DFT results

According to HSE, cubic LiIrGa₂ (space group Fm3̄m, No. 225) has a calculated band gap of 0.00 eV. As measured, LiIrGa2 (Fm-3m) has a band gap of 0 eV (a metal, no gap).

At the r²SCAN level, cubic GaCr₄Te₈ (space group F4̄3m, No. 216) shows an energy of formation of -0.43 eV/atom.

At the PBEsol+D3 level, orthorhombic AgNCO (space group Cmcm, No. 63) (at 6 GPa) shows a calculated smallest direct gap of 1.892 eV.

According to r²SCAN, triclinic BiCu₂VO₆ (space group P1̄, No. 2) has an elastic constant (C11) of 170 GPa, an elastic constant (C12) of 74.4 GPa, an elastic constant (C13) of 67.3 GPa, an elastic constant (C22) of 132 GPa, an elastic constant (C23) of 78.7 GPa and an elastic constant (C33) of 163 GPa.

According to PET-OMAD-S (machine-learned potential), tetragonal CuAgHgSiTe₄ (space group I4̄, No. 82) has a transverse speed of sound in a polycrystal of 1.586 km/s and an elastic Debye temperature of 172.6 K.

At the r²SCAN level, monoclinic Ag₂GaS₃ (space group Cc, No. 9) shows a rms displacement along one axis at 0 K (Ag) of 0.052 Å, a rms displacement along one axis at 0 K (Ga) of 0.047 Å and a rms displacement along one axis at 0 K (S) of 0.055 Å.

At the vdW-DF-C09 level, 1T-NbSe2 (space group P-3m1) (+5.4% shear strain between [11-20] and [0001]) shows a lowest optical phonon at the zone centre (negative if imaginary) of 144.7 cm⁻¹.

At the HSE06+D3 level, GeBr3 (space group R-3) shows a density of 3.350 g/cm³, a mean distance to the nearest neighbour of 2.286 Å, a lattice constant a of 6.887 Å, a lattice constant c of 22.61 Å and a mean distance from the Br site to its first shell of neighbours of 2.286 Å.

At the r2SCAN+rVV10 level, IrAsS (space group Pbca) shows an energy of formation of -0.69 eV/atom.

At the r²SCAN level, Cu15Si4-type Li₁₅Ge₄ shows an electrons per atom (filled shells, Ge 4s) of 1.6, a band centre from the Fermi level (filled shells, Ge 4s) of -7.60 eV, an electrons per atom (filled shells, Ge 4p) of 4.2 and a band centre from the Fermi level (filled shells, Ge 4p) of -1.21 eV.

According to PBEsol+DMFT at 300 K with a fixed double counting, paramagnetic, tetragonal SrLa₅Ni₂N₆ (space group P4mm, No. 99) (double counting: fixed, bands: pbesol, kelvin: 300) has a paramagnet's gap by DMFT of 0.0 eV, a mass enhancement by DMFT of 2.37, an electronic heat capacity coefficient γ by DMFT, per formula unit of 58.9 mJ/(mol K²), a paramagnet's largest lasting local moment along one axis by DMFT of 0.40 μB and a largest instantaneous local moment along one axis by DMFT of 1.10 μB.

At the HSE level, monoclinic Pu₂Cl₃F (space group C2/m, No. 12) shows a calculated band gap of 0.25 eV.

At the r²SCAN level, a (112̄0)-oriented hexagonal YSc₂Mg₆ surface (space group P6/mmm, No. 191) (terminated by 3 Mg over YSc₂) shows a work function of 3.88 eV.

According to r2SCAN with spin–orbit coupling, electrons in PtN2 (space group Pa-3) has a highest power factor over relaxation time (300 K) of 72 ×10¹⁰ W/(m K² s), a highest power factor over relaxation time (600 K) of 170 ×10¹⁰ W/(m K² s) and a highest power factor over relaxation time (900 K) of 220 ×10¹⁰ W/(m K² s).

At the r2SCAN+rVV10 level, orthorhombic BaEuZnS₃ (space group Cmcm, No. 63) shows a mean Bader basin volume (Ba) of 27.0 Å³, a mean Bader basin volume (Eu) of 18.9 Å³, a mean Bader basin volume (Zn) of 13.2 Å³ and a mean Bader basin volume (S) of 30.7 Å³.

According to r²SCAN, monoclinic Au₅Zn₂Ga₂ (space group C2/m, No. 12) has an interband ε2 (3 eV) of 8.3 and an interband ε2 (5 eV) of 4.7.